crystal	symmetry	system	theory	mean atomic volume [Å³ per atom]	measured
antifluorite Li2Se	Fm-3m	-	SevenNet-0 (machine-learned potential)	19	volume = 18.05 Å³/atom (diffraction)
Be2C	Fm-3m	-	r2SCAN meta-GGA	7	volume = 6.77 Å³/atom (diffraction)
Ni2In-type SrH2	-	-	r2SCAN meta-GGA	14	SrH2 (Pnma): volume = 14.93 Å³/atom (293 K, diffraction)
InGaAsP	Pmm2	-	DFT-LDA	23	-
LiAg	P4/mmm	-	r2SCAN+D4	15	LiAg (Pm-3m): volume = 15.90 Å³/atom (diffraction)
CaMoO3	Pnma	-	r2SCAN meta-GGA	12	volume = 11.84 Å³/atom (diffraction)
ZrTiB4	Pbam	-	r2SCAN meta-GGA	10	-
AuCu3-type YIn3	-	-1.5% (001) biaxial strain	DFT-LDA	23	unstrained YIn3 (Pm-3m): volume = 24.33 Å³/atom (diffraction)
hcp Y	P6_3/mmc	-	PET-MAD-S 1.6 (machine-learned potential)	34	volume = 33.01 Å³/atom (diffraction)
RbCrRe2As3	P2_1/m	-	r2SCAN+rVV10	23	-
WI2F6	Fmmm	-	optB86b-vdW	21	-
RhBi2	C2/m	-	r2SCAN+rVV10	25	RhBi2 (P21/c): volume = 24.14 Å³/atom (diffraction)
Ba(SeH)I	P2_12_12_1	-	r2SCAN+rVV10	29	-
Gd2PtAl6Si4	R-3m	-	r2SCAN meta-GGA	20	volume = 19.64 Å³/atom (293 K, diffraction)
zincblende HgS	-	-	TPSS	27	volume = 25.05 Å³/atom (diffraction)
Th3C5	C2	-	r2SCAN+rVV10	16	-